Simulation summary

At the DFT-PBEsol level, tetragonal AgNi3Co4 (space group P-4m2) shows a mean atomic volume of 11.1 Å³/atom. According to DFT-r2SCAN, cubic W5Sr3N12 (space group Ia-3d) has a mean atomic volume of 13.9 Å³/atom. According to optB86b-vdW, tetragonal AlLuY2O (space group P4/mmm) has a mean atomic volume of 20.3 Å³/atom. At the DFT-r2SCAN level, a random alloy of Ca0.75Y0.25Mn2Ge2 (space group I4/mmm) shows a mean atomic volume of 18.6 Å³/atom. At the DFT-r2SCAN level, hexagonal GaFe3Zr2 (space group P63/mmc) shows a mean atomic volume of 15.2 Å³/atom. At the PET-OMat-S+D3(BJ) (machine-learned potential) level, tetragonal BSi2P (space group I-42d) shows a mean atomic volume of 14.9 Å³/atom. At the r²SCAN+D3(BJ)-ATM level, triclinic InZnAgSe3 (space group P1) shows a mean atomic volume of 25.8 Å³/atom. According to DFT-r2SCAN, tetragonal Rh4Tb5Ge10 (space group P4/mbm) has a mean atomic volume of 19.1 Å³/atom. At the DFT-r2SCAN level, orthorhombic Fe5Ge (space group Cmmm) shows a mean atomic volume of 12.1 Å³/atom. At the rigid-ion Morse (force field) level, t-zirconium(IV) oxide (-1% uniaxial strain along [001]) (remark: doubtful) shows a mean atomic volume of 10.9 Å³/atom. In the lab, unstrained ZrO2 (P42/nmc) shows a volume of 11.13 Å³/atom (diffraction). At the DFT-r2SCAN level, CrNbCN (space group C2/m) shows a mean atomic volume of 10.1 Å³/atom. At the DFT-PBEsol level, Mg3W2N6 (space group I4/mmm) shows a mean atomic volume of 12.0 Å³/atom.